Calculated properties

Ce2Ti2O5S2 (I4/mmm) by PBEsol+U (remark: has imaginary modes) -> high-frequency dielectric constant ε∞ 7.39, refr. index 2.72, linear birefringence 0.082, below-bandgap Fresnel reflectance 0.214, optical polarizability 27.9 Å³ per formula unit, highest polar longitudinal optical phonon frequency 1004 cm⁻¹
CaHf7O15 (P1) by a hybrid's calculation of manganese's light (HSE06 ΔSCF on r²SCAN+U's structure, scaled to measurement) -> Mn²⁺ emission energy 2.122 eV
PbAlRuO6 (P-31c) by DFT-r2SCAN -> mh* (ab plane) 6.7 m0, mh* along c 2.9 m0
CdSb-type ZnAs, Se_As, under the most favorable growth conditions for the defect by r²SCAN with HSE06 band edges -> defect formation energy of the +1 charge state for EF at the valence band edge 0.89 eV, defect formation energy of the 0 charge state for EF at the valence band edge 1.69 eV, defect formation energy of the -1 charge state for EF at the valence band edge 2.21 eV
Ge2Sn2S3Se (R3m) by DFT-r2SCAN (remark: doubtful: it relaxed to a cell whose proportions differ from the given one's by over 8%) -> average volume per atom 24.2 A^3/atom
rhombohedral YOF(0001)/orthorhombic Ag3PS4(010) stack by r²SCAN+rVV10 -> work of separation 0.372 J m-2, shortest interatomic distance across the interface 2.68 Å, dipole potential step across the interface -0.103 eV
Al2SeSTe (Cc) by DFT-PBEsol -> Debye temperature from elastic wave velocities 247.1 K
monoclinic SrBi2O4(100)/orthorhombic BeAl2O4(010) stack by r²SCAN+rVV10 -> work of separation 0.654 J m-2, shortest interatomic distance across the interface 1.85 Å, dipole potential step across the interface -1.72 eV
V2Mn3Al (Cmmm) by DFT-r2SCAN -> magnetic moment 0.67 Bohr magnetons per atom
CoGaV3Se8 (R3m) by r²SCAN shifted to the HSE06 gap -> calculated onset energy in excess of the band gap Eg 0.10 eV, energy at which direct absorption first reaches 10 per micrometre 1.76 eV, direct-transition absorption coefficient α(589 nm) 31 per μm, theoretical maximum power conversion efficiency of a 0.5 μm thick solar cell from direct absorption 30.0 %
Mn2CrGeSe6 (R3) by DFT-r2SCAN -> number of electrons in occupied 3d states per Mn atom 5.3, occupied Mn 3d band center relative to the Fermi level -3.59 eV, number of electrons in occupied 3d states per Cr atom 4.8, occupied Cr 3d band center relative to the Fermi level -2.48 eV, number of electrons in occupied 4s states per Ge atom 1.7, occupied Ge 4s band center relative to the Fermi level -7.71 eV
Li3SmSb2 (P-3m1), V_Li, Wyckoff site 1a, x = 0, y = 0, z = 0 by r²SCAN with HSE06 band edges (remark: 4f levels left out) -> trap level Et − Ev (0/1−) 0.00 eV, trap depth Ec − Et (0/1−) 0.07 eV
RbPt2S3 (R-3m) by r²SCAN with spin–orbit coupling (remark: The undoped crystal's own electrons and holes change the coefficient by 10 μV/K or more up to 10¹⁸ per cm³ at 900 K, and the second set's often at heavier doping and lower temperature too. Those values hang on the gap, and on giving electrons and holes the same relaxation time. r2SCAN usually makes a gap too narrow. HSE06 gives these bands a gap of 2.07 eV) -> Seebeck coefficient α at 900 K without doping -655 μV/K
AgAsTeO6 (P-31c), Sb on Te's site, in equilibrium with the phases into which the crystal would decompose by r²SCAN with HSE06 band edges (remark: further charges may be stable) -> defect formation energy of the -1 charge state for EF at the valence band edge 1.79 eV
SrCuTeO5 (C2/c) by r²SCAN+U -> absolute value of the nuclear quadrupole coupling constant of copper 109 MHz, highest nuclear quadrupole resonance frequency of copper 54.5 MHz, main component Vzz of the EFG tensor at Te 16.5 ×10²¹ V/m², Te-site field-gradient asymmetry parameter 0.30
wurtzite BeO, Be_i, under the most favorable growth conditions for the defect by r²SCAN with HSE06 band edges (remark: further charges may be stable) -> defect formation energy of the +2 charge state for EF at the valence band edge -4.90 eV, defect formation energy of the +1 charge state for EF at the valence band edge 1.52 eV, defect formation energy of the 0 charge state for EF at the valence band edge 8.22 eV
L21 Co2MnSb, under 1.5 GPa pressure by SCAN+rVV10 -> DOS within ~0.2 eV of EF 0.193 states/eV per atom, mean magnitude of the group velocity on the Fermi surface 8.276 10⁵ m/s, spin polarization near EF 99.88 %, largest local spin magnetic moment μ_spin 3.607 Bohr magnetons
FrCoBr3 (P63/mmc) by r²SCAN+U+rVV10 -> n-type DOS effective mass 11 m0, CB effective density of states at 300 K 9.4e+20 per cm³, ΔE to next CB (same spin) 0.00 eV, effective mass of a hole (m*h) 2.2 m0, m*_DOS,h 4.6 m0, VB effective density of states at 300 K 2.5e+20 per cm³
Dy6Ni2Sn (Immm) by DFT-r2SCAN -> unscreened intraband plasma energy 1.72 eV, minimum unscreened plasma energy over polarizations 1.55 eV, first (lowest) plasmon energy 13.21 eV, plasmonic FOM (−Re ε/Im ε) at 633 nm 0.12, αs (opaque sample) 44 %, VLT (10 nm film) 28 %
Au2AgAlTe4 (I-42m), neutral Au-on-Te antisite, 32-atom cell by DFT-HSE06 -> DOS within ~0.4 eV of EF 0.463 states/eV per atom
Ti5Si3 (P63/mcm) by HSE06+D3 -> m_spin(Ti) 0.00 Bohr magnetons
SrWO4 (P4/nbm), F_O by r²SCAN with HSE06 band edges (remark: further charges may be stable) -> emission linewidth at 300 K for hole capture by the 0 charge state 0.60 eV
Fe2AsPTe2 (P-1) by MACE-MPA-0 (machine-learned potential) -> VRH shear modulus G 73.83 GPa, modulus of elasticity (Hill average) 162.8 GPa, highest zone-center phonon frequency of the computed cell 310.4 cm⁻¹, energy relative to the composition-weighted average of FePTe and FeAsTe in their P21/c forms 3.696 meV/atom, ν (Hill average) 0.102, speed of sound (longitudinal, polycrystalline) 4.671 km s⁻¹
orthorhombic SrSn(010)/cubic Sc2O3(110) stack by r²SCAN+rVV10 (remark: this method failed a lab check: work of separation) -> work of separation 1.16 J m-2